Task: estimate the DFT-r2SCAN result for Ti₂NbRh₃ (space group #123).
Answer: compression modulus 215 GPa

Task: estimate the DFT-r2SCAN result for Ti₃MnFe₄Co₄Si₄ (space group #225).
Answer: compression modulus 238 GPa

Task: estimate the DFT-HSE06 result for SrLu₂HfO₆ (space group #148) (at the lattice parameters of SrLa₂HfO₆).
Answer: compression modulus 86 GPa

Task: estimate the DFT-r2SCAN result for GaCr₃S₅ (space group #1).
Answer: compression modulus 50 GPa

Q: What does r²SCAN+rVV10 give for La₂AuTe (space group #63)?
A: The compression modulus is 65 GPa.

Q: What does r²SCAN+U give for Mn₂CrTi₃(PO₄)₆ (space group #146)?
A: The compression modulus is 138 GPa.

Q: What does r²SCAN+U give for MgNiMn3O8 (space group Pmn21)?
A: The compression modulus is 165 GPa.

Q: What does DFT-r2SCAN give for TmRh₃C (space group #221)?
A: The compression modulus is 221 GPa.

Q: What does DFT-r2SCAN give for MgTe (space group R3m)?
A: The compression modulus is 38 GPa.

Q: What does DFT-r2SCAN give for Y₂Ru₂Si (space group #15)?
A: The compression modulus is 121 GPa.

Task: estimate the DFT-r2SCAN result for MgZrGaAl (space group #47).
Answer: compression modulus 92 GPa

Q: What does r²SCAN+rVV10 give for Ba₂PF (space group #156)?
A: The compression modulus is 30 GPa.

Task: estimate the DFT-r2SCAN result for Y₃FeB₇ (space group #63).
Answer: compression modulus 169 GPa

Task: estimate the MACE-MPA-0 (machine-learned potential) result for Ba₂ScTiO₆ (space group #225).
Answer: compression modulus 139 GPa

Q: What does DFT-r2SCAN give for La₂Cu₄GaAl₃ (space group #115)?
A: The compression modulus is 89 GPa.

Q: What does DFT-r2SCAN give for strontium tungstate (space group #141)?
A: The compression modulus is 68 GPa.
In experiments on SrWO4 (scheelite, I41/a), the bulk modulus is 63 GPa (powder, ADXRD in diamond-anvil cell).

Q: What does DFT-r2SCAN give for Ca₂Cu₄GeAs₃ (space group #115)?
A: The compression modulus is 88 GPa.

Q: What does r²SCAN+rVV10 give for K3TaSeS3 (space group R3c)?
A: The compression modulus is 19 GPa.

Task: estimate the MS2 result for α-As2Te3 (space group C2/m).
Answer: compression modulus 23 GPa
Experiment gives it a bulk modulus of 24 GPa (powder, high-pressure X-ray diffraction).

Task: estimate the r²SCAN+U result for NaCa5Cr4Si5O20(AsO4) (space group I-4c2).
Answer: compression modulus 152 GPa

Q: What does rVV10 give for C₂H₇N₃Se₂ (space group #2)?
A: The compression modulus is 22 GPa.

Task: estimate the DFT-PBEsol result for In2GaBAs4 (space group Pmm2).
Answer: compression modulus 70 GPa

Task: estimate the DFT-r2SCAN result for Ga₂Al₄O₉ (space group #165).
Answer: compression modulus 249 GPa

Q: What does DFT-r2SCAN give for ordered Ta₀.₅Nb₂.₅C₂ (space group #12)?
A: The compression modulus is 251 GPa.